DFT results

InTi4S8 [R-3m]
functional: r²SCAN
volume per atom: 21 Å3/atom

Ag2ZnSiO4 [Pc]
functional: PBEsol
volume per atom: 13 Å3/atom
experiment: volume 12.98 Å³/atom (diffraction)

intermetallic YMgAgGa [F$\bar{4}$3m]
functional: r²SCAN
volume per atom: 21 Å3/atom

intermetallic Sc$_3$AgAl$_2$ [P4/mmm]
functional: HISS
remark: doubtful: it relaxed to a cell whose proportions differ from the given one's by over 8%
volume per atom: 20 Å3/atom

intermetallic ScCuGa$_2$ [Cmcm]
functional: PET-MAD-S 1.6 (machine-learned potential)
volume per atom: 16 Å3/atom

Mn$_3$Fe$_2$W(PO$_4$)$_6$ [P1]
functional: r²SCAN+U
volume per atom: 13 Å3/atom

CuSnAs [P3m1]
functional: r²SCAN
volume per atom: 21 Å3/atom

Na$_2$Ti$_4$O$_9$ (sodium tetratitanate) [C2/m]
functional: r²SCAN
volume per atom: 12 Å3/atom